CdZn₄O₅ (space group I4̄m2); MACE-MPA-0 (machine-learned potential); volume per atom 13.2 Å³ per atom
ZnY₂GeN₄ (space group I4̄2m); rVV10; volume per atom 15.4 Å³ per atom
MgHg₄STe₄ (space group I4̄m2); MACE-MPA-0 (machine-learned potential); volume per atom 34.5 Å³ per atom
Sb₃O₄I (space group P4/mmm); r2SCAN; volume per atom 17.8 Å³ per atom
AlAg (space group Pmmn); PBEsol; volume per atom 16.1 Å³ per atom; vs lab value: AlAg (R-3m): volume 17.18 Å³/atom (diffraction)
trisilver tetroxide (space group P2₁/c); r2SCAN; volume per atom 13.1 Å³ per atom; vs lab value: volume 12.84 Å³/atom (diffraction)
Al₂BAs₃ (space group Imm2); HSE06; volume per atom 19.5 Å³ per atom
HfZrVTe₂Se₄ (space group P1); r²SCAN+D3(BJ); volume per atom 25.7 Å³ per atom
PdPtF₆ (space group R3̄), [0001] axis strained uniaxially by -0.5%; PBEsol; volume per atom 13.4 Å³ per atom; vs lab value: unstrained PdPtF6 (R-3): volume 13.11 Å³/atom (diffraction)
Y₆CN₂S₃ (space group C2/m); r2SCAN; volume per atom 18.1 Å³ per atom
NbRh₂Co (space group Ama2); PET-OMat-S (machine-learned potential); volume per atom 14.0 Å³ per atom
Ti₃AgN (space group P6₃/mmc); r2SCAN; volume per atom 14.2 Å³ per atom
ZnMoSe₄ (space group P2/c); AM05; volume per atom 22.3 Å³ per atom
anti-ThCr2Si2-type Er₂BiO₂; PET-OMat-S (machine-learned potential); volume per atom 20.0 Å³ per atom
HfTaIn₄ (space group P4/mmm); HISS+SOC; volume per atom 22.1 Å³ per atom
Ba₂UMnS₆ (space group Fm3̄m); PBEsol; volume per atom 23.8 Å³ per atom
Hf₂Zr₂NbS₁₀ (space group P3m1), at 1.5 GPa; r²SCAN+D3(BJ); volume per atom 21.0 Å³ per atom
LaPtBi₂ (space group P4/nmm); PBEsol; volume per atom 26.5 Å³ per atom
ScTiZr₆Cu₄ (space group I4mm), (001) plane strained biaxially by -1.2%; r2SCAN; volume per atom 18.5 Å³ per atom
CuAuIn₂Te₄ (space group I4̄); r²SCAN+rVV10; volume per atom 31.2 Å³ per atom
Au2RuCl6 (space group C2/c); r²SCAN+rVV10; volume per atom 24.1 Å³ per atom
Rh2Pt3Cu2 (space group R3m); PET-MAD-S 1.6 (machine-learned potential); volume per atom 14.0 Å³ per atom
Rb₂Te₂Se₃ (space group C2/m); r²SCAN+rVV10; volume per atom 35.8 Å³ per atom
LaCo₂B₂ (space group Fddd); r2SCAN; volume per atom 12.8 Å³ per atom